Compound & Symmetry & System & Functional & Remark & Result & observed \\
\hline
CaSc2TiO6 & R3 & (11-20) surface, ending in 2 O over O, from the bulk band edges & DFT-HSE06 & - & surface ionization energy 7.16 eV & - \\
In2IrO6 & P42/mnm & - & DFT-r2SCAN & - & electron density of states mass 2.6 m_e; effective density of conduction states at 300 K 1e+20 per cm³; distance to the next conduction band of its spin 0.01 eV; hole mass 2.7 m_e; hole density of states mass 8.0 m_e; effective density of valence states at 300 K 5.7e+20 per cm³ & - \\
tetragonal InGaP$_{2}$(100) [zincblende (110)] deposited on tetragonal CuAlSe$_{2}$(110) & - & - & r2SCAN+rVV10 with HSE06 band edges & - & valence offset (film less substrate) 0.30 eV; conduction offset (film less substrate) -0.23 eV & - \\
tetragonal TaW$_{2}$Ge & P4/nmm, no. 129 & (001) surface & DFT-r2SCAN & - & adsorption energy of whole H2O in r2SCAN -0.11 eV & - \\
tetragonal Nb$_{2}$Ir$_{2}$GaSb & I$\bar{4}$2d, no. 122 & Nb vacancy (VNb) & r2SCAN with HSE06 band edges & - & zero phonon line (hole capture at charge 0) 0.58 eV; relaxation energy (hole capture at charge 0) 0.14 eV; mean phonon energy (hole capture at charge 0) 18 meV; lower bound on the Huang Rhys factor (hole capture at charge 0) 8.0; classical barrier to nonradiative capture (hole capture at charge 0) 0.33 eV; emission peak if radiative (hole capture at charge 0) 0.43 eV & - \\
melt-quenched amorphous 66SnO$_{2}$-18WO$_{3}$-16GeO$_{2}$ (mol%) & - & - & r2SCAN+rVV10 & a learned potential made the glass; this method failed its lab check; its conductivities tend to be low & Allen-Feldman thermal conductivity (100 K) 0.342 W/(m K); Allen-Feldman thermal conductivity (150 K) 0.446 W/(m K); Allen-Feldman thermal conductivity (200 K) 0.516 W/(m K); Allen-Feldman thermal conductivity (250 K) 0.565 W/(m K); Allen-Feldman thermal conductivity (400 K) 0.646 W/(m K); Allen-Feldman thermal conductivity (500 K) 0.672 W/(m K) & - \\
monoclinic Al$_{7}$BN$_{8}$ & Cm, no. 8 & p-type conduction & PBEsol on HSE06 bands & - & highest phonon energy 119 meV & - \\
trigonal RbSc(SO$_{4}$)$_{2}$ & P$\bar{3}$m1, no. 164 & - & DFT-HSE06 & - & electronic permittivity 2.38; refractive index 1.54; birefringence 0.032; reflectance below the gap 0.046; electronic polarisability 14.4 Å³ per formula unit & RbSc(SO4)2 (phase not stated): refractive index 1.553 (single crystal, at 589 nm, greatest principal value) \\
NaTlSr2Cl6 & R3 & - & r2SCAN+rVV10 & - & nearest neighbours (Na–Cl) 2.82 Å; nearest neighbours (Sr–Cl) 2.84 Å; nearest neighbours (Tl–Cl) 3.08 Å & - \\
trigonal SrLaZn$_{2}$Sb$_{2}$ & P$\bar{3}$m1, no. 164 & - & DFT (LDA) & - & volume 25.4 Å³/atom & - \\
L10 MnPd & P4/mmm, no. 123 & dilute solid solution of aluminum & DFT-r2SCAN & it replaces Mn; with a chemical potential of -0.74 eV for the replaced atom & heat of solution from its element -1.10 eV & - \\
beta-tin(II) telluride & - & -1.5% uniaxial deformation along [001] & DFT-PBEsol & - & volume 30.6 Å³/atom & unstrained SnTe (Fm-3m): volume 31.45 Å³/atom (diffraction) \\
rock-salt scandium mononitride & Fm$\bar{3}$m, no. 225 & p-type conduction & r2SCAN + spin-orbit coupling & The undoped crystal's own electrons and holes change the coefficient by 10 μV/K or more up to 10¹⁹ per cm³ at 600 K and up to 10²⁰ at 900 K, and the second set's often at heavier doping and lower temperature too. Those values, of which some even have their sign reversed, hang on the gap, and on giving electrons and holes the same relaxation time. r2SCAN usually makes a gap too narrow. HSE06 gives these bands a gap of 0.91 eV & Seebeck coefficient at 600 K (doping 1e+18 per cm³) -35 μV/K; Seebeck coefficient at 600 K (doping 1e+19 per cm³) 300 μV/K; Seebeck coefficient at 600 K (doping 1e+20 per cm³) 199 μV/K; Seebeck coefficient at 600 K (doping 1e+21 per cm³) 65 μV/K & - \\
hexagonal Zr$_{3}$Co$_{2}$Ga$_{3}$ & P$\bar{6}$2m, no. 189 & +4.5% [1$\bar{1}$00]/[0001] shear strain & PBEsol+DMFT & - & largest lasting moment of a d shell in the paramagnet 0.129 μB; largest instantaneous moment of a d shell 1.430 μB; mass enhancement of the quasiparticles 1.147 & - \\
orthorhombic Pb$_{2}$SnS$_{3}$ & Pmmn, no. 59 & under biaxial strain of +1% in the (001) plane & PET-OMAD-S (machine-learned potential) & - & energy relative to the unstrained cell 2.223 meV/atom; mean in-plane stress, positive in tension 1.387 GPa & - \\
tetragonal Zn$_{2}$GeP$_{2}$Se & I$\bar{4}$m2, no. 119 & temperature: 300, mass of: P, mass: 79.0 & Boltzmann equation in PET-MAD, on a structure that the potential relaxed and DFT didn't, with P's mass set to 79 & - & mean lattice thermal conductivity at 300 K by the Boltzmann equation in a learned potential, with one element's mass changed 21.06 W/(m K); lattice thermal conductivity in its best direction at 300 K by the Boltzmann equation in a learned potential, with one element's mass changed 23.99 W/(m K); lattice thermal conductivity in its worst direction at 300 K by the Boltzmann equation in a learned potential, with one element's mass changed 15.20 W/(m K); ratio of the best direction's lattice thermal conductivity to the worst's at 300 K by the Boltzmann equation in a learned potential, with one element's mass changed 1.58; mean lattice thermal conductivity with one isotope of each element at 300 K by the Boltzmann equation in a learned potential, with one element's mass changed 22.13 W/(m K); mean width of the phonons, as a share of their frequency, at 300 K by the Boltzmann equation in a learned potential, with one element's mass changed 0.61 % & - \\
monoclinic Pd$_{7}$Sn$_{3}$ & C2/m, no. 12 & - & DFT-r2SCAN & - & formation energy -0.48 eV/atom & - \\
Ca4Bi2N & I4/mmm & - & r2SCAN+rVV10 & - & mean Bader charge (Ca) 1.38 e; mean Bader charge (Bi) -1.80 e; mean Bader charge (N) -1.94 e & - \\
tetragonal Sc$_{2}$HfAl$_{9}$ & P4/mmm, no. 123 & - & DFT-r2SCAN & - & field gradient Vzz (Sc) 0.35 ×10²¹ V/m²; field gradient's asymmetry (Sc) 0.00; quadrupole coupling size (Sc) 1.85 MHz; highest NQR line (Sc) 0.396 MHz; field gradient Vzz (Hf) -4.12 ×10²¹ V/m²; field gradient's asymmetry (Hf) 0.00 & - \\
orthorhombic Mo$_{2}$O$_{4}$(PO$_{4}$) & P2$_{1}$2$_{1}$2$_{1}$, no. 19 & - & r2SCAN+U & - & elastic constant (C11) 118 GPa; elastic constant (C12) 17.8 GPa; elastic constant (C22) 143 GPa; elastic constant (C23) 43.8 GPa; elastic constant (C33) 193 GPa & - \\
trigonal CsPbGaCl$_{6}$ & P312, no. 149 & in the CsPbInCl$_{6}$ lattice & DFT-r2SCAN & - & mean distance to the nearest neighbour 2.590 Å; mean distance from the Ga site to its 6 nearest neighbours 2.398 Å & - \\
marcasite-type NiSe2 & Pnnm & (110) surface, ending in Se over Se and 2 Ni & DFT-r2SCAN & - & moment within spheres of topmost atoms (Ni) 0.60 μB & - \\
monoclinic IGZO & P2/m, no. 10 & H–F complex (H$_{\mathrm{i}}$–F$_{\mathrm{i}}$), long-range-ordered alloy & DFT-HSE06 & F_i can rearrange into a lower defect & binding energy (positive if they attract) (F_i(0) + H_i(+1) → F_i–H_i(+1)) 0.41 eV; binding energy (positive if they attract) (F_i(-1) + H_i(+1) → F_i–H_i(0)) 0.76 eV & - \\
monoclinic tin niobate & C2/c, no. 15 & - & DFT-HSE06 & - & calculated least direct gap 2.63 eV & - \\